DFT results

formula & symmetry & system & experiment & method & remark & result \\
\hline
WAlS$_{4}$ & Cmmm & - & - & HSE & - & wavenumber of the lowest-lying optical phonon at the Brillouin zone centre (negative if imaginary) -228.2 cm-1 \\
TaGe$_{2}$ & P6$_{2}$22 & isolated Zn solute atom & - & r²SCAN & it replaces Ge & dissolution energy at saturation -0.08 eV; volume change ΔV -0.7 Å³ per solute atom \\
ScInN$_{2}$ & R3m & ε$_{biax}$ = -1% in the (0001) plane & - & LMBJ & - & theoretical lowest direct bandgap 2.412 eV \\
Co$_{2}$AgCu$_{2}$ & R$\bar{3}$m & - & - & SevenNet-0 (machine-learned potential) & - & elastic stiffness c44 30.48 GPa; Poisson's ratio (Voigt–Reuss–Hill average) 0.367; polycrystalline longitudinal elastic wave velocity v$_{l}$ 4.774 km/s; transverse elastic wave velocity in the polycrystal 2.190 km/s; θ$_{D}$ from the mean sound velocity 313.2 K \\
Hg$_{6}$TeS$_{5}$ & P31m & - & - & Stillinger-Weber (force field) & - & elastic stiffness c44 19.92 GPa; Poisson's ratio (Voigt–Reuss–Hill average) 0.344; polycrystalline longitudinal elastic wave velocity v$_{l}$ 3.442 km/s; transverse elastic wave velocity in the polycrystal 1.679 km/s; θ$_{D}$ from the mean sound velocity 188.7 K \\
(010) ScNbO$_{4}$ surface & C2/c & film 15.7 angstroms in thickness & bulk ScNbO4 (monoclinic wolframite-type, P2/c): band gap 4.8 eV (powder, UV-vis diffuse reflectance) & HISS & doubtful: the cells may differ in a second way, such as a distortion that only some of them made, so their differences needn't come from the stated change & theoretical energy band gap 5.7 eV \\
Ru$_{3}$Ge$_{7}$ & Im$\bar{3}$m & - & - & r²SCAN & - & K$_{0}$ 147 GPa \\
β-FeSe & P4/nmm & - & - & r2SCAN+rVV10 & - & energy barrier for interlayer sliding 6.57 meV/Å^2; sliding energy barrier (higher value if there are two interlayer gaps) 6.57 meV/Å^2 \\
Sr$_{2}$PdGa$_{3}$Sn$_{4}$ & P$\bar{4}$m2 & - & - & r²SCAN & - & unscreened intraband plasma energy 4.39 eV; minimum unscreened plasma energy over polarizations 1.57 eV; ħω of the lowest plasmon 12.24 eV; LSPR quality factor −ε′/ε″ (λ = 633 nm) 0.07; fraction of incident sunlight absorbed by an opaque specimen 37 %; light transmittance τ$_{v}$ of a 10 nm layer 21 % \\
Ca$_{3}$WO$_{6}$ & R$\bar{3}$ & - & - & r²SCAN & - & average Bader charge of Ca 1.60 e; average Bader charge of W 3.15 e; average Bader charge of O -1.32 e \\
β-Ti$_{2}$Se & - & evaluated at temperature T = 300 K & - & r²SCAN & metallic, and in good metals electrons carry most of the heat; the lattice part leaves out scattering by electrons, so may be too high & lattice thermal conductivity (k$_{L}$) 7.9 W/mK; k$_{L}$ (no isotope scattering) 8.3 W/mK; lattice thermal conductivity including grain-boundary scattering (100 nm grains) 5.2 W/mK; lattice thermal diffusivity α$_{L}$ 3.4 mm²/s; C$_{V}$/V 2.33 MJ/(m³ K); anharmonic phonon linewidth as a percentage of phonon frequency (weighted by heat capacity) 0.45 \\
Fe2CoRuP2 & Pmc21 & - & - & r²SCAN & - & ω$_{p}$ 2.25 eV; Fermi-surface rms average of v$_{F}$ 2.03 ×10⁵ m/s; ρ·λ 23.1 ×10⁻¹⁶ Ω m²; minimum plasma frequency 1.84 eV; Drude plasma energy (maximum over directions) 2.64 eV; resistivity scaling figure of merit ρλ for the best axis 18.5 ×10⁻¹⁶ Ω m² \\
AlV$_{3}$O$_{9}$ & C2/c & - & - & r²SCAN & - & nearest-neighbour bond length d(V–O) 1.66 Å; nearest-neighbour bond length d(Al–O) 1.88 Å \\
RuSi & Immm & - & - & r²SCAN & - & elastic modulus c$_{44}$ 111 GPa; elastic modulus c$_{55}$ 64.3 GPa; elastic modulus c$_{66}$ 120 GPa \\
Sr$_{3}$Pt$_{7}$Si$_{2}$ & R$\bar{3}$m & - & - & r²SCAN & - & shear modulus μ 55.2 GPa; tensile modulus 145 GPa; Poisson's ratio 0.31; density 12.3 g/cc; bulk modulus 126 GPa; universal anisotropy index (5G_V/G$_{R}$ + K$_{V}$/K$_{R}$ − 6) 0.28 \\
Sr$_{2}$ZnGeN & P2$_{1}$/m & - & - & r²SCAN & - & nearest-neighbour bond length d(Zn–N) 1.90 Å; nearest-neighbour bond length d(Zn–Ge) 2.49 Å; nearest-neighbour bond length d(Sr–N) 2.55 Å \\
C$_{16}$H$_{20}$CoMo$_{6}$N$_{6}$O$_{22}$ & P$\bar{1}$ & - & - & r2SCAN+rVV10 & - & electric field gradient V$_{zz}$ at Co -10.7 ×10²¹ V/m²; (V$_{xx}$ − V$_{yy}$)/V$_{zz}$ at the Co site 0.93; modulus of the cobalt nuclear quadrupole coupling e²Qq/h 109 MHz; highest pure quadrupole resonance frequency of cobalt 21.1 MHz \\
Ba$_{2}$Sn$_{3}$O$_{8}$ & C2/m & Sn$_\text{Ba}$ & - & HSE & further charges may be stable & ε(2+/0) − E$_{v}$ 1.66 eV; E$_{c}$ − ε(2+/0) 2.20 eV \\
RbHg$_{3}$F$_{7}$ & C2/m & - & - & r²SCAN & - & hole effective mass along [010] 2.8 m_0; effective mass of holes at 13° to the ab-plane normal 3.3 m_0; effective mass of holes at 13° to the a-axis 7.2 m_0 \\
RbNdS$_{2}$ & R$\bar{3}$m & - & - & r2SCAN+rVV10 & - & mean Bader basin volume V$_{Bader}$ of Rb 27.8 Å^3; mean Bader basin volume V$_{Bader}$ of Nd 19.4 Å^3; mean Bader basin volume V$_{Bader}$ of S 34.5 Å^3 \\
Ag2CdSiTeSe3 & Cm & Tm on Cd's site, in the growth that favours it most & - & r2SCAN+rVV10 with HSE06 band edges & - & formation energy E$_{f}$ of the defect with charge +1 for a Fermi level at the top of the valence band 0.81 eV; formation energy E$_{f}$ of the defect with charge 0 for a Fermi level at the top of the valence band 2.00 eV \\
Hg$_{2}$BeTe$_{3}$ & Cmc2$_{1}$ & - & - & r2SCAN+rVV10 & - & average Bader charge of Hg 0.18 e; average Bader charge of Be 1.55 e; average Bader charge of Te -0.63 e \\
karrooite (MgTi$_{2}$O$_{5}$) & Cmcm & (100) face, MgTi$_{2}$O$_{5}$ termination above MgTi$_{2}$O$_{5}$, from the bulk band edges & - & HSE & - & E$_{vac}$ − E$_{VBM}$ 7.7 eV \\
Hf3InN & Cmcm & - & - & r²SCAN & metallic, and in good metals electrons carry most of the heat & electronic thermal conductivity κ$_{e}$ at 300 K estimated using the Wiedemann-Franz law 24 W/mK; K/G 1.77; speed of longitudinal sound waves 4.59 km/s; transverse speed of sound 2.60 km/s; average sound velocity 2.89 km/s; Debye characteristic temperature 331 K; theoretical minimum κ$_{L}$ 0.80 W/mK \\
Au$_{3}$NbSe$_{4}$ & P$\bar{4}$3m & - & - & r2SCAN+rVV10 & - & elastic modulus c$_{11}$ 71.3 GPa; elastic modulus c$_{12}$ 18.2 GPa; elastic modulus c$_{44}$ 13.2 GPa \\
orthorhombic perovskite RbNbO$_{3}$ & - & - & - & r²SCAN & - & P$_{s}$ 59.3 μC cm⁻²; switching energy barrier ΔE (upper limit) 23.7 meV/atom; upper bound on the polar well depth 23.7 meV/atom; upper limit on the intrinsic ferroelectric switching field E$_{sw}$ 7.2 MV/cm; nonpolar reference energy per atom above the polar state 23.7 meV/atom \\
thiourea (CH4N2S) & Pnma & at 3 GPa & - & DD-RSH-CAM & - & theoretical energy band gap 5.7 eV \\
film of cubic In$_{2}$O$_{3}$(100) on cubic RbCaF$_{3}$(100) & - & - & - & r2SCAN+rVV10 with HSE06 band edges & - & band offset VBM(In$_{2}$O$_{3}$) − VBM(RbCaF$_{3}$) 2.41 eV; band offset CBM(In$_{2}$O$_{3}$) − CBM(RbCaF$_{3}$) -3.70 eV \\
TaReB & Pmma & - & - & revTPSS & - & magnetic moment per atom 0.0 μ_B/atom \\
Ba2MoO5 & P1 & (01-1) surface, ending in O (out of BaO) over O, MoO, Ba (out of BaO) and O & - & r²SCAN & - & surface energy γ̄ (mean of top and bottom surfaces) 0.43 J/m2; energy of occupied surface states above the valence band maximum 0.27 eV; half the trace of the mean surface stress tensor (tensile positive) 0.3 N/m \\
P63/mmc YCuO2(11-20) on I41/amd TaBO4(100) & - & - & - & r2SCAN+rVV10 with HSE06 band edges & - & band offset VBM(YCuO$_{2}$) − VBM(TaBO$_{4}$) 2.40 eV; band offset CBM(YCuO$_{2}$) − CBM(TaBO$_{4}$) 1.03 eV \\
(11$\bar{1}$) Ba$_{19}$In$_{9}$N$_{9}$ surface & C2/m & Ba termination above BaIn, Ba and In & - & r2SCAN+rVV10 & - & work function Φ 2.3 eV \\